DFT results

WC run on wurtzite InP (P6_3mc) finished: theoretical min. direct gap = 0.519 eV; vs measured: InP (P63mc): band gap 1.42 eV (nanostructure, 300 K, photoluminescence)
r²SCAN run on CuWO4 (P-1) finished: upper limit of the phonon spectrum = 1028 1/cm, frequency of the uppermost LO branch as q → 0 = 1028 1/cm, phonon band centre = 382 1/cm, θD (from mean phonon frequency) = 733 K, widest phononic band gap = 107 1/cm, phonon zero-point energy EZP = 71.1 meV/atom
HSE06 with spin-orbit coupling run on PbVO3Cl (Pnma), on the r2SCAN+rVV10 structure finished: theoretical bandgap = 3.1 eV; vs measured: band gap 2.25 eV (powder, diffuse reflectance)
HSE06 + SOC run on AgCd2GaTe4 (I-42m), conduction electrons finished: Seebeck coefficient (1e+18 cm⁻³ doping, 900 K) = -354 μV/K, Seebeck coefficient (1e+19 cm⁻³ doping, 900 K) = -176 μV/K, Seebeck coefficient (1e+20 cm⁻³ doping, 900 K) = -85 μV/K
r2SCAN+rVV10 run on Cs2AgAcCl6 (Fm-3m) finished: energy above the ground-state hull = 62 meV/atom, cohesive energy (E_coh) = 3.86 eV/atom, density ρ = 4.00 g/cm³, spin-orbit-corrected formation energy per atom = -2.214 eV/atom
r2SCAN + SOC run on Tl2TiSb2Se6 (C2/m) finished: energy separation of the spin-split valence bands = 0.00 meV, spin-splitting parameter α of the valence band = 0.00 eV Å, conduction-band spin splitting = 0.00 meV, conduction-band spin-splitting coefficient α = 0.00 eV Å
HSE run on SrZnMnF6 (P312) finished: largest absolute integrated magnetization in any Mn atomic sphere = 4.28 μB
HSE run on Ag8Te2S (C2/m) finished: theoretical band gap including spin-orbit coupling = 0.00 eV
r²SCAN run on Y3Zn9Si2 (Immm) finished: colour parameter L* = 80, a* (CIELAB colour) = 0.00, CIELAB b* = 0.00, C* (CIELAB color) = 1
r²SCAN run on Lu3CuO6 (P-1), +3% uniaxial strain along [010] finished: theoretical bandgap = 0.7 eV
r2SCAN+rVV10 run on film of Nb(110) on Ca2Sn(100) (remark: this method failed a lab check: work of separation) finished: work of separation = 1.50 J m-2
HSE run on Fe6Ti4O15 (P-1) finished: largest absolute integrated magnetization in any Fe atomic sphere = 3.96 μB, largest absolute integrated magnetization in any O atomic sphere = 0.12 μB
r2SCAN+rVV10 run on CoGeTe3 (R-3), calculated at 600 K finished: cutoff frequency for 50% of the phonon heat transport = 35 1/cm, cutoff frequency for 90% of the phonon heat transport = 73 1/cm
r2SCAN+U run on BaErMn2O5 (P4/nmm) finished: bulk modulus = 133 GPa
r²SCAN run on Hf3In2Ga (Pbcm) finished: density ρ = 11.17 g/cm³, energy relative to competing phases = 72 meV/atom, cohesive energy (E_coh) = 4.76 eV/atom, total density of states (TDOS) at EF = 0.73 per eV per atom
GGA-PBEsol run on NaInS2 (R3m) finished: hole eff. mass (directional harmonic avg.) = 0.728 m₀, Hill-averaged shear modulus GH = 22.97 GPa, Young's modulus (Voigt–Reuss–Hill average) = 59.88 GPa, c11 = 102.4 GPa, c12 = 38.43 GPa
r2SCAN+rVV10 run on YBr3 (R-3) finished: one-dimensional r.m.s. amplitude of vibration of yttrium atoms at 298 K = 0.160 Å, one-dimensional r.m.s. amplitude of vibration of bromine atoms at 298 K = 0.181 Å
r²SCAN run on HgHF3 (P2_1/c) finished: nearest-neighbour bond length d(H–F) = 1.05 Å, nearest-neighbour bond length d(Hg–F) = 2.26 Å
r²SCAN run on V12Si3As (Pmmm) finished: vanadium 3d density of states at the Fermi energy per eV per vanadium atom = 1.42, silicon 3p density of states at the Fermi energy per eV per silicon atom = 0.16, arsenic 4s density of states at the Fermi energy per eV per arsenic atom = 0.012, arsenic 4p density of states at the Fermi energy per eV per arsenic atom = 0.082
r2SCAN+rVV10 run on Sr3Ga2Sb4 (C2/c), calculated at 300 K finished: cutoff frequency for 50% of the phonon heat transport = 32 1/cm, cutoff frequency for 90% of the phonon heat transport = 93 1/cm
r²SCAN run on half-Heusler LiAlSn finished: nearest-neighbour bond length d(Al–Sn) = 2.78 Å, nearest-neighbour bond length d(Li–Sn) = 2.78 Å
r2SCAN with HSE06 band edges run on SrCu2O2 (I41/amd), N on O's site (remark: further charges may be stable) finished: (0/-) charge transition level above the VBM = 1.41 eV, (0/-) charge transition level below the CBM = 1.78 eV
r²SCAN run on Pd5AuBi (P4/mmm) finished: colour parameter L* = 81, a* (CIELAB colour) = 2, CIELAB b* = 2, C* (CIELAB color) = 3
r²SCAN run on Cu2IrGa (F-43m) finished: real permittivity ε′ at 633 nm = -6.9, imaginary part of the dielectric function at 633 nm = 17